[HSE06 with spin–orbit coupling] AgSr3SbO6 [R-3c], mobile electrons: highest power factor normalised by the relaxation time at 300 K = 2.5 ×10¹⁰ W/(m K² s), highest power factor normalised by the relaxation time at 600 K = 7.1 ×10¹⁰ W/(m K² s), highest power factor normalised by the relaxation time at 900 K = 13 ×10¹⁰ W/(m K² s)
[r2SCAN with HSE06 band edges] In2S3 (indium sulfide) [R-3c], substitutional manganese on the indium site: zero-phonon line (ZPL) for hole capture at q = 0 = 0.86 eV
[r²SCAN] hexagonal InFeO3: formation energy = -1.76 eV atom⁻¹
[r2SCAN+U] Na3CrF6 (sodium chromium fluoride) [P21/c]: VBM offset between the two spin channels = 2.37 eV, opposite-spin conduction band edge above the CBM = 0.81 eV
[HSE] WC-type NbN [P-6m2], +0.75% shear strain between [1-100] and [0001]: calculated bandgap energy = 0.00 eV; vs measured: unstrained NbN (Fm-3m): band gap = 0 eV (a metal, no gap)
[r²SCAN] Zr4Fe2N (zirconium iron nitride) [Fd-3m]: phonon free energy F_ph(50 K) = 39 meV atom⁻¹, phonon free energy F_ph(100 K) = 36 meV atom⁻¹, phonon free energy F_ph(200 K) = 21 meV atom⁻¹, phonon free energy F_ph(298 K) = -5 meV atom⁻¹, phonon free energy F_ph(600 K) = -125 meV atom⁻¹, phonon free energy F_ph(1000 K) = -343 meV atom⁻¹
[r2SCAN with spin–orbit coupling] ordered Hg0.2Cd0.8S [R3m] (remark: The undoped crystal's own electrons and holes change the coefficient by 10 μV/K or more up to 10¹⁸ per cm³ at 900 K, and the second set's often at heavier doping and lower temperature too. Those values hang on the gap, and on giving electrons and holes the same relaxation time. r2SCAN usually makes a gap too narrow. HSE06 gives these bands a gap of 1.54 eV): Seebeck coefficient at zero doping and T = 600 K = -624 μV K⁻¹, Seebeck coefficient at zero doping and T = 900 K = -412 μV K⁻¹
[HSE] LiRuCl6 [R-3] (remark: not the ground state): calculated bandgap energy = 1.52 eV
[r²SCAN] AlGaZnSe3Te [P1], neutral antisite aluminum on the zinc sublattice, pure-element reservoirs, 35-atom supercell: defect formation enthalpy ΔH_f = 1.23 eV
[r2SCAN+rVV10 with HSE06 band edges] TlCuThSe3 [Cmcm], Cu on Tl's site, in the growth that favours it most: energy of formation for net charge 0 with the electron chemical potential at the VBM = 0.76 eV, energy of formation for net charge -1 with the electron chemical potential at the VBM = 3.00 eV, energy of formation for net charge -2 with the electron chemical potential at the VBM = 5.00 eV
[r²SCAN] Li5Nb6O18 (lithium niobium oxide) [P1]: B_0 = 106 GPa
[r2SCAN+rVV10] BiLa4Sb2As [P2/m]: partial DOS of As 4s states at E_F per eV and As atom = 0.00, partial DOS of As 4p states at E_F per eV and As atom = 0.037
[PET-OMAD-S (machine-learned potential)] NaInSb [P1]: cell volume per atom = 30.3 Å^3/atom
[r2SCAN+rVV10] Cs2CdI3Cl [Immm]: cell volume per atom = 42.4 Å^3/atom
[r2SCAN with HSE06 band edges] La4Si2O7S3 [I41/amd], substitutional phosphorus on the silicon site, Δμ at the growth limit of lowest defect ΔH_f (remark: further charges may be stable): energy of formation for net charge +1 with the electron chemical potential at the VBM = -1.25 eV, energy of formation for net charge -1 with the electron chemical potential at the VBM = 4.84 eV
[GGA-PBEsol] Ti4AlSiC2 [P-6m2]: cell volume per atom = 13.1 Å^3/atom
[r2SCAN+D3(BJ)-ATM] NiAs-type MgTe: calculated bandgap energy = 1.40 eV; vs measured: MgTe (phase not stated): band gap = 3.49 eV
[HSE] YTaO4 [P21/c], (001) surface, ending in O over O and YTa, from the bulk band edges: surface electron affinity χ = 3.04 eV
[r²SCAN] ordered Cd0.75Mg0.25S0.75Te0.25 [P3m1]: softest optical mode frequency at q = 0 (negative if unstable) = 25.32 cm⁻¹
[r²SCAN] Sr3Pd2Cu2Ge4 [Immm]: partial DOS of Sr 4d states at E_F per eV and Sr atom = 0.49, partial DOS of Pd 4d states at E_F per eV and Pd atom = 0.38, partial DOS of Cu 3d states at E_F per eV and Cu atom = 0.10, partial DOS of Ge 4s states at E_F per eV and Ge atom = 0.024, partial DOS of Ge 4p states at E_F per eV and Ge atom = 0.60
[GGA-PBEsol] UFeS3 [Cmcm]: lattice constant a = 3.629 angstrom, lattice parameter b = 10.35 angstrom, cell parameter along the c axis = 8.433 angstrom, D_calc = 8.177 g/cm^3, mean NN distance = 2.364 angstrom, shortest Fe–neighbor distance in the first coordination shell = 2.256 angstrom
[r2SCAN+rVV10] Yb(111) (Fm-3m) deposited on CaF2(111) (Fm-3m): minimum interfacial distance = 2.34 angstrom, interface dipole Δ = 1.33 eV
[r2SCAN+U] Ra3Fe2O8 (radium iron oxide) [R-3m]: T_N = 35 K, mean-field ordering temperature = 45 K, Curie–Weiss temperature = 37 K, bandwidth of spin-wave excitations = 13 meV
[r2SCAN+rVV10 shifted to the HSE06 gap] Fr2LiTlBr6 (francium lithium thallium bromide) [Fm-3m]: absorption coefficient at 589 nm from direct transitions = 4.5 per μm, ideal solar conversion efficiency of a 0.5 micron thick PV cell without phonon-assisted absorption = 20.5 %